{"compound": "TiNiSi-type PtTiGe", "method": "DFT-r2SCAN", "volume [Å³/atom]": 15.6}
{"compound": "KSbTeSe", "space_group": "P3m1", "method": "r2SCAN+rVV10", "volume [Å³/atom]": 32.1}
{"compound": "Zr4FeN2", "space_group": "Cmcm", "system": "spins ferromagnetic", "method": "DFT-PBEsol", "volume [Å³/atom]": 14.6}
{"compound": "AgAsSe", "space_group": "Pnma", "method": "r2SCAN+rVV10", "volume [Å³/atom]": 25.1}
{"compound": "AlBP2", "space_group": "Pmn2_1", "method": "DFT (LDA)", "volume [Å³/atom]": 15.3}
{"compound": "HfRb2F6", "space_group": "P4_2/mnm", "experiment": "HfRb2F6 (P-3m1): volume 17.43 Å³/atom (diffraction)", "method": "DFT-r2SCAN", "volume [Å³/atom]": 21.7}
{"compound": "ZrNbSe4", "space_group": "C2/m", "method": "r2SCAN+rVV10", "volume [Å³/atom]": 23.7}
{"compound": "Mg2SrH6", "space_group": "P4/mmm", "method": "r2SCAN+rVV10", "volume [Å³/atom]": 12.6}
{"compound": "ReAgLi2Cl8", "space_group": "P2/m", "method": "r2SCAN+rVV10", "volume [Å³/atom]": 21.7}
{"compound": "alpha-cristobalite GeO2", "space_group": "P41212", "system": "-0.8% uniaxial strain along [110]", "experiment": "unstrained GeO2 (P42/mnm): volume 9.23 Å³/atom (diffraction)", "method": "DFT-PBEsol", "volume [Å³/atom]": 14.8}
{"compound": "K3RbCdP2", "space_group": "R3m", "method": "DFT-r2SCAN", "volume [Å³/atom]": 37.3}
{"compound": "HfPdCu", "space_group": "I4mm", "method": "DFT-HSE06", "volume [Å³/atom]": 16.1}
{"compound": "Ga3ZnCo4", "space_group": "P4/mmm", "method": "AM05", "volume [Å³/atom]": 11.4}
{"compound": "HfSe3", "space_group": "P21/m", "method": "rev-vdW-DF2", "volume [Å³/atom]": 23.4}
{"compound": "ordered Hf0.5Zr0.5Mo", "space_group": "Fm-3m", "method": "DFT-r2SCAN", "volume [Å³/atom]": 18.4}
{"compound": "MgHg2Pb2S5", "space_group": "Imm2", "method": "DFT-r2SCAN", "volume [Å³/atom]": 28.7}
{"compound": "Al3Ag13", "space_group": "Amm2", "method": "DFT-r2SCAN", "volume [Å³/atom]": 16.9}
{"compound": "Hf2In4SiO12", "space_group": "P1", "method": "DFT-r2SCAN", "volume [Å³/atom]": 11.7}
{"compound": "In3SbSe2", "space_group": "Immm", "system": "at a pressure of 0.5 GPa", "method": "DFT (LDA)", "volume [Å³/atom]": 24.6}
{"compound": "Ca4Po3S", "space_group": "Pm-3m", "method": "DFT-r2SCAN", "volume [Å³/atom]": 32.2}
{"compound": "CaAg3O(PO4)3", "space_group": "P21/m", "method": "DFT-r2SCAN", "volume [Å³/atom]": 12.8}
{"compound": "sphalerite (ZnS)", "experiment": "volume 20.51 Å³/atom (diffraction)", "method": "HSEsol", "volume [Å³/atom]": 19.3}
{"compound": "Sc2Na3SbTe6", "space_group": "C2/m", "method": "r2SCAN+rVV10", "volume [Å³/atom]": 29.4}
{"compound": "VHf2S2Se4", "space_group": "Cm", "system": "biaxial ε_∥ = +2%, (001) plane", "method": "r2SCAN+D3(BJ)", "volume [Å³/atom]": 23.2}
{"compound": "HgI2Cl8", "space_group": "C2/c", "method": "r2SCAN+rVV10", "volume [Å³/atom]": 30.0}
{"compound": "HfCdCu2Se2Te2", "space_group": "Fmm2", "system": "biaxial ε_∥ = +0.5%, (001) plane", "method": "DFT-PBEsol", "volume [Å³/atom]": 26.3}
{"compound": "ThCu2AgCl8", "space_group": "P-1", "method": "r2SCAN+rVV10", "volume [Å³/atom]": 25.2}
{"compound": "Fr2PoBr4Cl2", "space_group": "I4/mmm", "method": "r2SCAN+rVV10", "volume [Å³/atom]": 36.0}
{"compound": "TlAg2RhF8", "space_group": "P2/m", "method": "DFT-r2SCAN", "volume [Å³/atom]": 15.4}
{"compound": "AgPd3", "space_group": "Cmmm", "method": "DFT-r2SCAN", "volume [Å³/atom]": 15.4}
{"compound": "VCuO3", "space_group": "Cmcm", "method": "r2SCAN+D3(BJ)-ATM", "volume [Å³/atom]": 13.7}
{"compound": "ZrNH", "space_group": "F-43m", "method": "rSCAN", "volume [Å³/atom]": 10.4}